{"compound": "YSbF6", "space_group": "Pm", "method": "r2SCAN", "volume [Å³ per atom]": 12.9}
{"compound": "SrIr2Sb2", "space_group": "I4/mmm", "method": "r2SCAN", "volume [Å³ per atom]": 23.6}
{"compound": "Hf2Ta2N3", "space_group": "R-3m", "system": "no spin", "method": "r2SCAN", "volume [Å³ per atom]": 12.3}
{"compound": "CoPtIrAl3", "space_group": "P4mm", "method": "PET-OMat-S (machine-learned potential)", "volume [Å³ per atom]": 13.4}
{"compound": "Cu3Au-type ZrIr3", "method": "r2SCAN", "volume [Å³ per atom]": 15.5, "measured": "volume = 15.29 Å³/atom (diffraction)"}
{"compound": "CrF3 (chromium(III) fluoride)", "space_group": "R-3c", "method": "r2SCAN+U", "volume [Å³ per atom]": 11.6}
{"compound": "ZnMnVO4", "space_group": "Imma", "method": "r2SCAN+U", "volume [Å³ per atom]": 10.9}
{"compound": "CaZn2Sb2", "space_group": "P-3m1", "method": "PET-OMAD-S (machine-learned potential)", "volume [Å³ per atom]": 24.7, "measured": "volume = 25.50 Å³/atom (diffraction)"}